{"compound": "Gd2GeO5", "space_group": "P21/c, monoclinic", "method": "HSE06", "calculated smallest valence-to-conduction band separation at the same k-point [eV]": 5.63}
{"compound": "Co3OF5", "space_group": "P21, monoclinic", "method": "HSE06", "calculated smallest valence-to-conduction band separation at the same k-point [eV]": 2.75}
{"compound": "RbKGeTeSe2", "space_group": "C2/m, monoclinic", "method": "r2SCAN+rVV10", "calculated smallest valence-to-conduction band separation at the same k-point [eV]": 0.86, "calculated band gap with SOC [eV]": 0.70}
{"compound": "LiCeEuSe3", "space_group": "Cmcm, orthorhombic", "method": "HSE06", "calculated smallest valence-to-conduction band separation at the same k-point [eV]": 1.46}
{"compound": "beta-Ag8SnSe6", "method": "HSE06", "calculated smallest valence-to-conduction band separation at the same k-point [eV]": 0.83, "calculated band gap with SOC [eV]": 0.80, "calculated direct gap Eg,dir with spin-orbit coupling included [eV]": 0.80, "lab value": "band gap = 0.8 eV (powder, optical absorption)"}
{"compound": "Mg2BeO3", "space_group": "Cmc21", "method": "r²SCAN", "calculated smallest valence-to-conduction band separation at the same k-point [eV]": 5.15}
{"compound": "AgVO2(SeO3)", "space_group": "Pbcm, orthorhombic", "method": "HSE06", "calculated smallest valence-to-conduction band separation at the same k-point [eV]": 1.82, "calculated band gap with SOC [eV]": 1.79}
{"compound": "strontium gallium tantalate", "space_group": "I4/m, tetragonal", "method": "PBE0", "calculated smallest valence-to-conduction band separation at the same k-point [eV]": 6.51, "mass per unit volume [g/cm^3]": 7.09, "energy relative to the most stable decomposition products [meV/atom]": -17}
{"compound": "thulium sesquisulfide", "space_group": "Ia-3, cubic", "method": "HSE06", "remark": "4f levels left out", "calculated smallest valence-to-conduction band separation at the same k-point [eV]": 3.19}
{"compound": "Ca2V2O7(O2)", "space_group": "C2/c", "method": "HSE06", "calculated smallest valence-to-conduction band separation at the same k-point [eV]": 4.12}
{"compound": "half-Heusler TaRuSb", "method": "GW (G₀W₀@r2SCAN)", "calculated smallest valence-to-conduction band separation at the same k-point [eV]": 2.14, "QP renormalization factor Z_VBM": 0.76, "QP renormalization factor Z_CBM": 0.77, "calculated band gap with SOC [eV]": 0.91, "calculated direct gap Eg,dir with spin-orbit coupling included [eV]": 2.00}
{"compound": "Cu2Mn2WTe6", "space_group": "P-421m, tetragonal", "method": "HSE06", "calculated smallest valence-to-conduction band separation at the same k-point [eV]": 1.63, "calculated band gap with SOC [eV]": 1.25}
{"compound": "NaSm3GeS7", "space_group": "P63, hexagonal", "method": "HSE06", "remark": "4f levels left out", "calculated smallest valence-to-conduction band separation at the same k-point [eV]": 3.22}
{"compound": "CsAlP2Se2S5", "space_group": "C2, monoclinic", "method": "HSE06", "calculated smallest valence-to-conduction band separation at the same k-point [eV]": 3.25, "calculated band gap with SOC [eV]": 3.19}
{"compound": "Tl2NiPtO6", "space_group": "C2/m, monoclinic", "method": "HSE06", "calculated smallest valence-to-conduction band separation at the same k-point [eV]": 1.43}
{"compound": "Fe2(TeO3)3", "space_group": "P63/m", "method": "HSE06", "calculated smallest valence-to-conduction band separation at the same k-point [eV]": 3.90}